{"compound": "TcSi", "space_group": "P2₁3", "method": "GGA-PBEsol", "V/N [A^3/atom]": 13.2}
{"compound": "ZnTiWO₆", "space_group": "R3", "method": "r²SCAN", "V/N [A^3/atom]": 11.5}
{"compound": "BiAsI₃Br₃", "space_group": "P1̄", "method": "r²SCAN+D4", "V/N [A^3/atom]": 38.4}
{"compound": "LiYS₂", "space_group": "R3̄m", "method": "GGA-PBE", "V/N [A^3/atom]": 20.5}
{"compound": "KSb₃O₄Br₂", "space_group": "Amm2", "method": "r²SCAN", "V/N [A^3/atom]": 19.6}
{"compound": "V₃SiN", "space_group": "Cmcm", "method": "r²SCAN", "V/N [A^3/atom]": 11.2}
{"compound": "NaLuHg₂O₄", "space_group": "C2/m", "method": "r²SCAN", "V/N [A^3/atom]": 15.6}
{"compound": "BaMg₂MnH₈", "space_group": "P3̄m1", "method": "r²SCAN", "V/N [A^3/atom]": 10.6}
{"compound": "zinc-blende CdTe", "space_group": "F-43m", "method": "GGA-PBE", "V/N [A^3/atom]": 36.2, "lab value": "volume 34.01 Å³/atom (diffraction)"}
{"compound": "BaHg₂I₂", "space_group": "P3̄m1", "method": "r²SCAN+rVV10", "V/N [A^3/atom]": 45.4}
{"compound": "Eu2O(O2)2", "space_group": "P-3m1", "method": "GGA-PBE", "V/N [A^3/atom]": 14.5}
{"compound": "AlB2-type ScB₂", "method": "r²SCAN", "V/N [A^3/atom]": 10.1, "lab value": "volume 10.08 Å³/atom (diffraction)"}